First-principles data

| compound | space group | system | method | result | expt. |
|---|---|---|---|---|---|
| ordered Sc$_{0.5}$Ga$_{0.5}$N | P3m1, No. 156 | (0001) in-plane biaxial strain of -3% | GGA-PBEsol | bulk modulus B 181 GPa | - |
| Ba(OH)2·H2O | Pm | - | r2SCAN+rVV10 | magnetic moment 0.00 Bohr magnetons per atom | - |
| BeZnSeTe | P3m1, No. 156 | - | HSE06@PBE | calculated E$_{gap}$ 2.20 eV | - |
| TlAuCl2 | Pa-3 | - | r²SCAN | magnetic moment 0.00 Bohr magnetons per atom | - |
| ScNiSi$_{2}$ | Immm, No. 71 | - | r²SCAN | volumetric mass density 4.51 g/cc; decomposition energy ΔE$_{d}$ (compound minus competing phases) 24 meV atom⁻¹; cohesive energy 5.25 eV/atom; DOS(E$_{F}$) 0.36 per eV per atom | - |
| LuAl$_{2}$ | Fd$\bar{3}$m, No. 227 | at the lattice parameters of LaAl$_{2}$ | r²SCAN | λ 0.477; mean free path l$_{e}$ of conduction electrons at 300 K 5.846 nm | - |
| NaCo2InSe4 | P-3m1, #164 | - | r2SCAN+rVV10 | magnetic moment 0.00 Bohr magnetons per atom | - |
| CsLiF2 | Ima2 | - | r²SCAN | formation energy per atom -2.96 eV/atom | - |
| MgCN$_{2}$ | R$\bar{3}$m, No. 166 | - | GGA-PBEsol | volumetric mass density 2.467 g/cc; mean NN distance 1.471 angstrom; lattice parameter along the a axis 3.255 angstrom; cell parameter along the c axis 14.15 angstrom; average Mg-site bond length (6 nearest neighbors) 2.192 angstrom | a = 3.273, c = 14.128 Å (powder X-ray diffraction) |
| Be | P6$_{3}$/mmc, No. 194 | - | GGA-PBE | c$_{33}$ 377.7 GPa; c$_{44}$ 164.9 GPa; polycrystalline Poisson's ratio ν (Hill average) 0.057; longitudinal sound speed in the polycrystalline material 13.29 km s⁻¹; aggregate shear-wave velocity V$_{S}$ 9.109 km s⁻¹; Debye temperature derived from elastic moduli 1483 K | C33 336.4 GPa (hcp, single crystal, 298 K), C44 154.9 GPa (hexagonal, single crystal), Poisson's ratio 0.08, longitudinal speed of sound 12.719 km/s, transverse speed of sound 8.71 km/s, Debye temperature 1390 K (single crystal, crystalline state) |
| Tl$_{2}$CdBrCl$_{3}$ | Ama2, No. 40 | - | GGA-PBE | volumetric mass density 4.70 g/cc; decomposition energy ΔE$_{d}$ (compound minus competing phases) 14 meV atom⁻¹; cohesive energy 2.53 eV/atom | - |
| Ti$_{3}$Pt$_{4}$Sb$_{4}$ | P$\bar{4}$3m, No. 215 | - | r²SCAN | calculated E$_{g}$^dir 0.77 eV | - |